PET-OMat-S (machine-learned potential) run on Nb5Mn4Co (space group P4/mmm) finished: mean atomic volume = 14.5 Å³ per atom
r2SCAN meta-GGA run on W0.5Mo0.5B (space group I41/amd), random alloy finished: mean atomic volume = 10.3 Å³ per atom
DFT (PBEsol) run on CoNi (space group Pm-3m) finished: mean atomic volume = 10.5 Å³ per atom
r2SCAN+rVV10 run on In0.5Ca0.5Te (space group Fm-3m), disordered solid solution finished: mean atomic volume = 31.2 Å³ per atom
r2SCAN+rVV10 run on As2TeSe2 (space group P21/c) finished: mean atomic volume = 27.6 Å³ per atom
HSE06 hybrid DFT run on SrGaN (space group P4/nmm), uniaxial strain ε = -2% along [100] finished: mean atomic volume = 18.5 Å³ per atom
HSE06 hybrid DFT run on Mg4Ge3Se5Te2 (space group R3m), biaxially strained by -3% in the (0001) plane finished: mean atomic volume = 21.8 Å³ per atom
r2SCAN+rVV10 run on HgCo(SeCN)4 (space group I-4) finished: mean atomic volume = 20.3 Å³ per atom; vs measured: volume = 21.00 Å³/atom (213 K, diffraction)
MS2 run on K2LiCrH6 (space group P-3m1) finished: mean atomic volume = 13.9 Å³ per atom
r2SCAN meta-GGA run on Sc2Rh5P2 (space group P4/mmm) finished: mean atomic volume = 14.9 Å³ per atom
HSE06 hybrid DFT run on Pd5Tl (space group Cmmm) finished: mean atomic volume = 16.0 Å³ per atom
DFT-LDA run on MgHgSn2As2P2 (space group C2) finished: mean atomic volume = 25.5 Å³ per atom